First-principles data

compound  symmetry  system  theory  mean linear expansion coefficient α at room temperature [ppm/K]  overall Grueneisen parameter (T = 300 K)  CP(T = 300 K) [J/(mol K)]  entropy at 298.15 K [J/(mol K)]  measured
rock-salt strontium sulfide (SrS)  No. 225  -  PET-OMAD-S (machine-learned potential)  14.32  1.500  48.26  68.90  linear thermal expansion coefficient 14 10⁻⁶/K (rock salt, 298 K), heat capacity 11.64 cal/(mol K) (293 K), standard entropy 68.2 J/(mol K) (298.15 K, evaluated compilation)
rock-salt NaBr  Fm-3m  -  DFT-PBEsol  38.79  1.661  51.36  85.72  linear thermal expansion coefficient 42.52 10⁻⁶/K (cubic, X-ray lattice constants), Grüneisen parameter 1.733 (rock salt, 295 K), heat capacity 51.38 J/(mol K) (298 K), standard entropy 86.82 J/(mol K) (single crystal, 298.15 K, low-temperature calorimetry)
InAlCdSe4  No. 82  -  PET-OMAD-S (machine-learned potential)  9.513  0.622  165.27  268.59  -
ordered YSe0.75S0.25  No. 221  -  PET-OMAD-S (machine-learned potential)  18.54  2.636  49.34  69.02  -
AlB2-type scandium diboride (ScB2)  No. 191  -  PET-OMAD-S (machine-learned potential)  5.470  1.042  49.41  34.62  linear thermal expansion coefficient 7.1 10⁻⁶/K (293 to 873 K, average over directions)
epsilon-titanium hydride (TiH2)  No. 139  -  DFT (LDA)  5.202  1.106  27.363  26.235  heat capacity 30.12 J/(mol K) (295 K, quoted literature value), standard entropy 29.7 J/(mol K) (298.15 K); TiH2 (Fm-3m): linear thermal expansion coefficient 12.53 10⁻⁶/K (powder, 303 to 673 K, in-situ EXAFS)
cubic lithium sulfide (Li2S)  -  -  PET-OMAD-S (machine-learned potential)  25.38  1.297  64.50  59.94  standard entropy 61 J/(mol K) (298 K)
metacinnabar (mercury sulfide) (HgS)  -  -  DFT-PBEsol  2.857  0.338  47.00  87.48  linear thermal expansion coefficient 7.7 10⁻⁶/K (zincblende, 300 K), heat capacity 48.8 J/(mol K) (sphalerite, 300 K), standard entropy 83.3 J/(mol K) (β (metacinnabar, zincblende), 298 K)
magnesium arsenide (Mg3As2)  No. 12  -  PET-OMAD-S (machine-learned potential)  17.65  1.549  118.75  160.60  -
ordered Mg2Si0.25Ge0.75  No. 221  -  DFT-PBEsol  15.09  1.363  70.20  86.25  -
Cu3In2GaO6  C2/m  -  DFT-PBEsol  4.787  0.749  240.4  279.7  -
Mg4SnGe  P4/mmm  -  PET-OMAD-S (machine-learned potential)  18.15  1.477  144.06  198.66  -
galena (lead sulfide) (PbS)  -  -  PET-OMAD-S (machine-learned potential)  22.47  2.295  50.70  92.40  linear thermal expansion coefficient 19 10⁻⁶/K (galena, 300 K), Grüneisen parameter 1.94 (galena), heat capacity 49.4 J/(mol K), standard entropy 91.2 J/(mol K) (298.15 K, evaluated compilation)
antifluorite magnesium plumbide (Mg2Pb)  -  -  PET-OMAD-S (machine-learned potential)  25.83  2.042  74.85  114.75  linear thermal expansion coefficient 21.5 10⁻⁶/K (298 K), heat capacity 72.43 J/(mol K) (300 K), standard entropy 119.3 J/(mol K) (298 K)
V2NbB6  No. 166  -  DFT-PBEsol  5.663  1.576  142.65  104.22  -
B1 zinc oxide (ZnO)  -  at 3 GPa  DFT-PBEsol  12.32  2.013  43.70  46.92  ZnO (Fm-3m): linear thermal expansion coefficient 15.9 10⁻⁶/K (nanostructure, 298 K, X-ray powder diffraction); ZnO (P63mc) at ambient pressure: Grüneisen parameter 0.81, standard entropy 43.64 J/(mol K) (single crystal, 298.15 K, calorimetry); ZnO (wurtzite, P63mc) at ambient pressure: heat capacity 40.44 J/(mol K) (298 K)